DFT results

With HSE06, we obtain for K$_3$ErSc$_2$Te$_6$ (C2/m) (remark: 4f levels left out) a calculated band gap E$_g$ of 1.67 eV. Calculations on the 119Sn Mössbauer parameters of Ca$_5$Ag$_4$Sn (P4/mmm) with r²SCAN yield a Sn Mössbauer isomer shift with respect to CaSnO$_3$ or SnO$_2$ of 2.20 mm/s, a Sn Mössbauer ΔE$_Q$ of 1.31 mm/s, an EFG tensor eigenvalue V$_{zz}$ for Sn of -15.8 ×10²¹ V/m² and an asymmetry parameter of the electric field gradient at Sn of 0.00. Calculations on Na$_2$TbScSe$_4$ (P2/m) with r2SCAN shifted to the HSE06 gap (remark: 4f levels left out) yield a calculated optical absorption onset relative to E$_g$ of 0.75 eV, a photon energy at which the direct absorption coefficient reaches 10 μm⁻¹ of 3.29 eV, an α$_{dir}$(589 nm) of 0.00 per μm and an ideal solar conversion efficiency of a 0.5 micron thick PV cell without phonon-assisted absorption of 4.8 %. Calculations on GaBSb$_2$ (Aem2) with rev-vdW-DF2 yield a density of states N(E) averaged over approximately E$_F$ ± 0.2 eV of 0.349 states/eV per atom. With r2SCAN+rVV10 shifted to the HSE06 gap, we obtain for CdInPSe (R3m) a calculated optical absorption onset relative to E$_g$ of 0.05 eV, a photon energy at which the direct absorption coefficient reaches 10 μm⁻¹ of 2.60 eV, an α$_{dir}$(589 nm) of 5.7 per μm and an ideal solar conversion efficiency of a 0.5 micron thick PV cell without phonon-assisted absorption of 31.2 %. Calculations on Ir(111) [Fm-3m] on an AlF$_3$(0001) [R-3c] substrate with r2SCAN+rVV10 yield a closest atomic contact across the interface of 2.14 angstrom and an interface dipole potential step ΔV of -2.09 eV. Calculations on Sc$_2$PtAu (Pmc2$_1$) with r²SCAN yield a Sc–Pt nearest-neighbor distance of 2.70 angstrom and a Sc–Au nearest-neighbor distance of 2.78 angstrom. Calculations on HoAu$_3$Al$_7$ (R-3c) with r²SCAN yield a highest phonon energy ħω_max of 46 meV. With r2SCAN+SOC, we obtain for hole carriers in CdZn$_3$O$_4$ (Pmn2$_1$) (remark: The undoped crystal's own electrons and holes change the coefficient by 10 μV/K or more up to 10¹⁹ per cm³ at 900 K, and the second set's often at heavier doping and lower temperature too. Those values, of which some even have their sign reversed, hang on the gap, and on giving electrons and holes the same relaxation time. r2SCAN usually makes a gap too narrow. HSE06 gives these bands a gap of 1.98 eV) a Seebeck coefficient at 900 K and a carrier concentration of 1e+18 cm⁻³ of -111 μV/K, a Seebeck coefficient at 900 K and a carrier concentration of 1e+19 cm⁻³ of 555 μV/K, a Seebeck coefficient at 900 K and a carrier concentration of 1e+20 cm⁻³ of 398 μV/K and a Seebeck coefficient at 900 K and a carrier concentration of 1e+21 cm⁻³ of 210 μV/K. With r2SCAN+rVV10, we obtain for Sn$_3$PS$_4$Cl$_3$ (R3) an electron effective mass of 0.85 m₀. With HSE06, we obtain for Y4SnWS2 (P2/m) a bulk modulus of 81 GPa. With HSE06, we obtain for KCu$_2$OsBr$_8$ (P-1) a calculated direct band gap of 0.88 eV. With r²SCAN, we obtain for Y$_3$Au$_4$Ge$_2$Si$_2$ (Immm) an average Bader volume of Y of 15.5 Å^3, an average Bader volume of Au of 22.3 Å^3, an average Bader volume of Ge of 23.3 Å^3 and an average Bader volume of Si of 15.7 Å^3. With r2SCAN+rVV10, we obtain for C$_{14}$H$_{11}$NO$_2$ (P-1) an E_above_hull of 167 meV atom⁻¹, an E$_{coh}$ of 5.31 eV atom⁻¹ and a crystal density of 1.53 g/cm^3. With HSE06, we obtain for a EuCd$_2$Sb$_2$(0001) slab (P-3m1) (14.9 Å thick film) (remark: doubtful) a calculated band gap E$_g$ of 0.49 eV. In the lab, bulk EuCd2Sb2 (P-3m1) shows a band gap of 0.52 eV (4 K, infrared transmission edge). With r2SCAN+rVV10, we obtain for La2Nd2H (P4/mmm) a cell volume per atom of 28.5 Å^3/atom. With PBEsol+DMFT, we obtain for RbCoO$_6$I (P312) a largest screened d-shell local moment in the paramagnetic phase of 0.984 μB and a largest instantaneous d-shell moment m$_{inst}$ of 1.545 μB. Calculations on Na5Y4Si4O16F (I-4) with r²SCAN (remark: signs depend on the cell's orientation) yield a bare electronic contribution to r$_{63}$ of 0.01 pm/V, a bare electronic contribution to r$_{41}$ of 0.01 pm/V, a bare electronic contribution to r$_{13}$ of 0.06 pm/V and a bare electronic contribution to r$_{51}$ of 0.06 pm/V. Calculations on Sc$_6$NbO$_{12}$ (R-3) with r²SCAN yield a density of states at the Fermi level of 0.43 per eV per atom. Calculations on Rh$_3$Zn (C2/m) with r²SCAN yield a CIELAB lightness L* of 87, a colour parameter a* of 1, a CIELAB yellow-blue coordinate b* of 1 and a C* (CIELAB color) of 1. With r²SCAN, we obtain for CrUSe$_3$ (Pnma) a high-frequency edge of the phonon DOS of 245 cm⁻¹, a centroid of the phonon DOS of 134 cm⁻¹, a Debye temperature θ$_D$ from the average phonon frequency of 257 K, a maximum phonon gap of 23 cm⁻¹, a zero-point vibrational energy of 24.9 meV atom⁻¹ and a c$_V$(298 K) of 0.227 J/(g K). With r²SCAN, we obtain for amorphous W45B32Ta23 (remark: a learned potential made the glass) a volumetric mass density of 15.8 g/cm^3. Calculations on Ca$_3$PaN$_4$ (P2/c) with r²SCAN yield a saturation magnetisation μ_0M_s of 0.096 T and an electron spin polarisation at ε$_F$ of -100 %. Calculations on CuGePS (R3m) with r2SCANh yield a calculated direct band gap of 0.68 eV, a calculated fundamental gap including spin–orbit effects of 0.59 eV, a crystal density of 4.43 g/cm^3 and a decomposition energy ΔE$_d$ (compound minus competing phases) of -17 meV atom⁻¹. Calculations on Pb$_3$S$_2$Se (P-3m1) with r²SCAN yield a frequency of the lowest Γ-point optical mode (negative values denote imaginary frequencies) of 32.23 cm⁻¹. With r²SCAN, we obtain for Sr$_2$PdTiO$_6$ (Fm-3m) an E_above_hull of 9 meV atom⁻¹, an E$_{coh}$ of 5.47 eV atom⁻¹ and a crystal density of 5.89 g/cm^3. Calculations on C$_8$H$_{16}$N$_2$O$_8$S$_2$ (P-1) (pressurized to 4.5 GPa) with MVS yield a calculated lowest direct band-gap energy E$_{dir}$ of 3.645 eV. Calculations on the (Al$_\text{Zr}$ + Y$_\text{Zr}$) complex in monoclinic zirconium dioxide (P2$_1$/c) with HSE06 yield a metastable (−/2−) defect level above the top of the valence band of 1.24 eV and a metastable (−/2−) defect level below the bottom of the conduction band of 3.97 eV. With r²SCAN, we obtain for the (131) surface of TiVIr2 (Cmcm) a workfunction of 4.13 eV. With r²SCAN, we obtain for Sc$_3$CoAl$_5$ (Amm2) an interband contribution to ε$_2$ at 0.5 eV of 44, an interband contribution to ε$_2$ at 0.75 eV of 37, an interband contribution to ε$_2$ at 1 eV of 28, an interband contribution to ε$_2$ at 1.25 eV of 28, an interband contribution to ε$_2$ at 1.5 eV of 28 and an interband contribution to ε$_2$ at 2 eV of 22. Calculations on C$_7$H$_8$KNO$_3$ (P2$_1$/c) with r2SCAN+rVV10 yield a shear elastic modulus of 7.5 GPa, an elastic modulus of 19.5 GPa, a Poisson's ratio ν of 0.30, a crystal density of 1.63 g/cm^3, a bulk modulus B of 16.3 GPa and a universal anisotropy factor A$_U$ of 1.4. With r²SCAN, we obtain for Ba$_3$Ga$_4$Si$_2$ (C2/m) a bulk modulus of 49 GPa.